Computed values

Task: estimate the r²SCAN result for monoclinic Ba₂Mg₃H₁₀ (space group C2/m, #12) (T = 300 K).
Answer: κ_ph 4.1 W/mK, κ_lat without phonon-isotope scattering 4.5 W/mK, lattice thermal conductivity κ_L for 100 nm grains 2.7 W/mK, thermal diffusivity of the lattice 2.5 mm²/s, volumetric specific heat at constant volume 1.66 MJ/(m³ K) and heat-capacity-weighted anharmonic linewidth-to-frequency ratio in percent 2.4

Q: What does r²SCAN+rVV10 with HSE06 band edges give for the rhombohedral RbTmO₂(0001)/cubic BAs(111)B interface (remark: 4f levels left out)?
A: The valence band offset (RbTmO₂ relative to BAs) is -0.969 eV and the conduction band offset (RbTmO₂ relative to BAs) is 2.39 eV.

Q: What does AK13 give for trigonal ZrHf₂S₂Se₄ (space group P3̄m1, #164)?
A: The conduction-band effective mass is 0.63 m_e.

Q: What does HSE06 + SOC give for electrons as charge carriers in orthorhombic Bi₂O₂(SeO₄) (space group Ccce, #68)?
A: The highest power factor normalised by the relaxation time at 300 K is 3.4 ×10¹⁰ W/(m K² s), the highest power factor normalised by the relaxation time at 600 K is 9.4 ×10¹⁰ W/(m K² s) and the highest power factor normalised by the relaxation time at 900 K is 16 ×10¹⁰ W/(m K² s).

Q: What does r²SCAN+U give for monoclinic LiMg₇GeV₁₅O₃₂ (space group Cm, #8)?
A: The B_0 is 167 GPa.

Q: What does HSE give for trigonal CsRbCd₂P₂(112̄0) surface (space group P3̄m1, #164) (film thickness 6.6 Å)?
A: The conduction band minimum below the vacuum level is 2.66 eV.

Task: estimate the LDA result for Fe₂NiGa inverse Heusler alloy.
Answer: calculated E_gap 0.00 eV

Q: What does RPA@r²SCAN give for hexagonal NaBeAs (space group P6₃/mmc, #194)?
A: The heat of formation is -0.55 eV/atom.

Q: What does r²SCAN+rVV10 with HSE06 band edges give for a MoSe₂/SnS₂ van der Waals heterostructure (remark: this method failed a lab check: barrier for holes)?
A: The valence band offset (SnS₂ relative to MoSe₂) is -1.725 eV.

Q: What does HSE06+BSE give for orthorhombic SeO₂ (space group P2₁2₁2₁, #19) (P = 3 GPa)?
A: The binding energy E_b of the lowest-energy direct exciton is 0.819 eV, the E_opt (first bright exciton) is 4.276 eV and the index of refraction at 589 nm (excitons included) is 2.279.
Measurements on SeO2 (P42/mbc) at ambient pressure find a refractive index of 1.76 (at 589 nm).

Q: What does GGA-PBEsol give for tetragonal CrPt₃ (space group I4/mmm, #139) (ferromagnetic (001) planes stacked antiferromagnetically)?
A: The density of states within about 0.4 eV of the Fermi energy is 1.051 states/eV per atom, the largest single-site spin moment (m_max) is 2.580 Bohr magnetons and the energy relative to the FM-initialized state is -72.64 meV per Cr atom.
In experiments on CrPt3 (Pm-3m), the ordered moment is 2.88 μB (for Cr, polarized neutron diffraction).

Q: What does r²SCAN give for orthorhombic NaYIrO₄(013) surface (space group Amm2, #38)?
A: The surface formation energy is 1.17 J/m^2.

Task: estimate the r²SCAN+rVV10 with HSE06 band edges result for As vacancy in CdIn2GeAs4 (space group I-42m).
Answer: number of singly occupied orbitals in the +1 charge state 0.00, number of singly occupied orbitals in the 0 charge state 1 and number of singly occupied orbitals in the -1 charge state 0.00

Q: What does HSE give for tetragonal ScTi₄Ir₅(110) surface (space group P4/mmm, #123) (film thickness 8.3 Å) (remark: doubtful: it includes the strain energy of another functional's geometry)?
A: The surface formation energy is 2.32 J/m^2.

Task: estimate the HSE result for Cs2Pu(PO4)2 (space group P-3m1).
Answer: calculated E_gap 3.21 eV

Task: estimate the r²SCAN + SOC result for holes in La2Ti2O5S2 (space group I4/mmm) (remark: The undoped crystal's own electrons and holes change the coefficient by 10 μV/K or more up to 10¹⁸ per cm³ at 900 K, and the second set's often at heavier doping and lower temperature too. Those values hang on the gap, and on giving electrons and holes the same relaxation time. r2SCAN usually makes a gap too narrow. HSE06 gives these bands a gap of 1.98 eV).
Answer: thermopower at 600 K for a doping level of 1e+18 cm⁻³ 605 uV/K, thermopower at 600 K for a doping level of 1e+19 cm⁻³ 408 uV/K, thermopower at 600 K for a doping level of 1e+20 cm⁻³ 224 uV/K and thermopower at 600 K for a doping level of 1e+21 cm⁻³ 114 uV/K

Task: estimate the r²SCAN+U result for monoclinic V₃O₇ (space group C2/c, #15).
Answer: magnetic moment 0.10 μB/atom

Q: What does r²SCAN+rVV10 give for orthorhombic RbAgIBr₆ (space group Imm2, #44)?
A: The heat of formation is -0.52 eV/atom.

Task: estimate the r²SCAN+rVV10 result for triclinic CsPaH₂Cl₈ (space group P1̄, #2).
Answer: V_zz at the H nucleus 2.29 ×10²¹ V/m², asymmetry parameter η of the H EFG tensor 0.01, absolute value of the nuclear quadrupole coupling constant of hydrogen 0.158 MHz and highest nuclear quadrupole resonance frequency of hydrogen 0.119 MHz

Q: What does GGA-PBEsol give for orthorhombic TiAlO₃ (space group Pnma, #62) (biaxial ε_∥ = +4.5%, (001) plane)?
A: The reflectivity at 589 nm is 13.71 %, the optical constant n at 589 nm is 2.078, the extinction coefficient κ (λ = 589 nm) is 0.400, the optical constant n at 193 nm is 2.334 and the extinction coefficient κ (λ = 193 nm) is 1.377.

Q: What does r²SCAN give for triclinic Ba₅Mo₂N₇ (space group P1̄, #2)?
A: The Pugh's ductility index (B/G) is 2.27, the v_l is 4.15 km s⁻¹, the transverse sound velocity is 2.19 km s⁻¹, the mean acoustic wave velocity is 2.45 km s⁻¹, the Debye temperature (Θ_D) is 267 K and the κ_L,min is 0.64 W/mK.

Task: estimate the r²SCAN+U result for a substitutionally disordered alloy of Ni₀.₆₆₇Zn₂.₃₃₃V₂O₈ (space group Cmce, #64).
Answer: alloy mixing energy E_mix 0.3 meV/atom, solid-solution interaction parameter W 0.008 eV per shared site, density ρ 4.90 g/cm^3 and relative excess volume V^E/V_Vegard 0.0 %

Q: What does r²SCAN give for monoclinic Y₈C₃O₂ (space group C2/m, #12)?
A: The B_0 is 85 GPa.

Q: What does HSE06 + SOC give for electrons as charge carriers in orthorhombic Sr₂ZnO₃ (space group Pnma, #62)?
A: The thermopower at 300 K for a doping level of 1e+18 cm⁻³ is -356 uV/K, the thermopower at 300 K for a doping level of 1e+19 cm⁻³ is -171 uV/K and the thermopower at 300 K for a doping level of 1e+20 cm⁻³ is -49 uV/K.